Calculations on Be2BPS6 (space group C2, #5) with HSEsol yield a calculated least direct gap of 3.15 eV and a density of 2.57 g/cm³.
Calculations on NbNa3Se4 (space group P-42_1c, #114) with DFT-PBE yield a density of 3.70 g/cm³, an energy above competing phases of -36 meV/atom and a cohesive energy of 3.56 eV/atom.
With DFT-PBEsol, we obtain for B2 LiMg (space group Pm-3m) (remark: doubtful) a mean Fermi velocity of 8.981 10⁵ m/s.
Calculations on ZnCuBS3 (space group Cc, #9) with DFT-r2SCAN yield a calculated band gap of 2.35 eV.
Calculations on SnRuCa (space group P4/nmm, #129) with r2SCAN+rVV10 yield a net moment of 0.00 μB per atom.
Calculations on Au2NaK (space group P4/mmm, #123) with DFT (LDA) (remark: doubtful) yield a density of states within about 0.4 eV of the Fermi level of 0.162 states/eV per atom.
Calculations on K2PbF6 (space group P-3m1) with DFT-r2SCAN yield an electronic permittivity of 2.22, a lowest optical vibration at Γ of -56 cm⁻¹ and a highest vibration at Γ, with the longitudinal shift of 527 cm⁻¹.
With GW (G0W0@PBE), we obtain for AlBN2 (space group P-4m2, #115) a calculated band gap of 4.52 eV.
With DFT-r2SCAN, we obtain for Si: the Si(001) surface with 1 B, 2 P and 2 H added, and 2 Si removed, structure 9cba28 an energy from the start of -2.38 eV.
With rSCAN, we obtain for rock-salt SiC (space group Fm-3m) a density of states within about 0.2 eV of the Fermi level of 0.101 states/eV per atom.
Experiment gives ZnSr2N2 (I4/mmm) at ambient pressure a volume of 19.24 Å³/atom (diffraction). Calculations on ZnSr2N2 (space group I4/mmm, #139) (at 20 GPa) with PBE+D4 yield a volume of 15.7 Å³ per atom.
With DFT-r2SCAN, we obtain for BeLuF5 (space group P4/n, #85) a density of 4.88 g/cm³, an energy above competing phases of 44 meV/atom and a cohesive energy of 5.76 eV/atom.
Calculations on CuGaGeS4 (space group I-4) with r2SCANh yield a calculated band gap of 2.80 eV.
With DFT-r2SCAN, we obtain for PdNb3B6 (space group Pmmn, #59) a density of 7.57 g/cm³, a cohesive energy of 6.69 eV/atom and a states at Fermi level of 0.326 per eV per atom.
Calculations on BeLaSi (space group P-6m2, #187) with DFT-r2SCAN yield a density of 4.77 g/cm³, a cohesive energy of 4.75 eV/atom and a states at Fermi level of 0.34 per eV per atom.
With PBEsol+D3(BJ), we obtain for In2Au (space group Fm-3m, #225) a density of states within about 0.2 eV of the Fermi level of 0.324 states/eV per atom and a mean Fermi velocity of 11.91 10⁵ m/s.
With DFT-r2SCAN, we obtain for BeCaH4 (space group I4_1/amd, #141) a net moment of 0.00 μB per atom.
Calculations on SrMg2N2 (space group P-3m1) with AFQMC on cohesion (with the RPA's size correction) yield a cohesive energy by AFQMC of 3.78 eV per atom and a share of the cohesive energy that comes from correlation of 48 %.
Calculations on FeKP (space group P4/nmm, #129) with DFT-r2SCAN yield an energy above competing phases of -34 meV/atom and a states at Fermi level of 0.54 per eV per atom.
Calculations on SrBeO2 (space group Cmce) with r2SCAN, averaged at 300 K yield a mean hole mass of 1.93 mₑ.
With PET-OMat-S (machine-learned potential), we obtain for antifluorite magnesium stannide (space group Fm-3m, #225) (+2% biaxial strain in the (001) plane) a lowest optical phonon at the zone centre (negative if imaginary) of 167.2 cm⁻¹.
With DFT-r2SCAN, we obtain for BeCu2 (space group P-62m, #189) (no spin) a volume of 10.2 Å³ per atom.
With DFT-PBE, we obtain for LaBiOS2 (space group P4/nmm) a density of 6.07 g/cm³, an energy above competing phases of 4 meV/atom and a cohesive energy of 4.96 eV/atom.
Calculations on tetragonal Pb2CsCl5 with DFT-HSE06 yield a calculated least direct gap of 4.94 eV.